PBEsol predicts that CaNi2P2 (I4/mmm) has a volumetric mass density of 5.266 g/cm³, an avg. NN distance rNN of 2.399 Å, a lattice parameter along the a axis of 3.866 Å, a c-axis length of 9.259 Å and a mean distance between the phosphorus site and the 5 closest atoms of 2.265 Å. In experiments on it, a = 3.916, c = 9.363 Å.
r2SCAN gives SrSiF6 (Cmc21) a volumetric mass density of 3.68 g/cm³, an energy relative to competing phases of 16 meV/atom and a cohesive energy (E_coh) of 5.26 eV/atom.
r2SCAN gives RbCd(CO3)F (P-6m2) a volumetric mass density of 4.50 g/cm³, an energy relative to competing phases of 43 meV/atom and a cohesive energy (E_coh) of 4.58 eV/atom.
r²SCAN+rVV10 predicts that K2TiBr6 (Fm-3m) has a volumetric mass density of 3.71 g/cm³, an energy relative to competing phases of 7 meV/atom and a cohesive energy (E_coh) of 3.40 eV/atom.
r²SCAN+rVV10 gives ZrTi2S6 (P-31m) a volumetric mass density of 3.41 g/cm³, an energy relative to competing phases of 18 meV/atom and a cohesive energy (E_coh) of 5.40 eV/atom.
r2SCAN predicts that NaBO2 (Pna2_1) has a volumetric mass density of 3.21 g/cm³, an energy relative to competing phases of 91 meV/atom and a cohesive energy (E_coh) of 5.58 eV/atom. When NaBO2 (R-3c) is measured, the density is 2464 kg/m³ (298 K).
r2SCAN predicts that Sc2Mo3O12 (Ia-3d) has a volumetric mass density of 3.34 g/cm³, an energy relative to competing phases of 51 meV/atom and a cohesive energy (E_coh) of 6.09 eV/atom.
r²SCAN+rVV10 predicts that ThCu2Sn2 (P4/nmm) has a volumetric mass density of 9.66 g/cm³, a cohesive energy (E_coh) of 4.72 eV/atom and a N(EF) of 0.21 per eV per atom.
r²SCAN+U gives Cu2TiF7 (P2_1) a volumetric mass density of 4.06 g/cm³ and a N(EF) of 0.35 per eV per atom.
r2SCAN gives ZrNbTc (I4mm) a volumetric mass density of 8.70 g/cm³, an energy relative to competing phases of 9 meV/atom, a cohesive energy (E_coh) of 6.43 eV/atom and a N(EF) of 0.71 per eV per atom.
r2SCAN predicts that TiNb2ON4 (Cmcm) has a volumetric mass density of 5.08 g/cm³ and a cohesive energy (E_coh) of 6.50 eV/atom.
r2SCAN gives CsRb4I5 (Pmma) a volumetric mass density of 2.97 g/cm³, an energy relative to competing phases of 60 meV/atom and a cohesive energy (E_coh) of 2.67 eV/atom.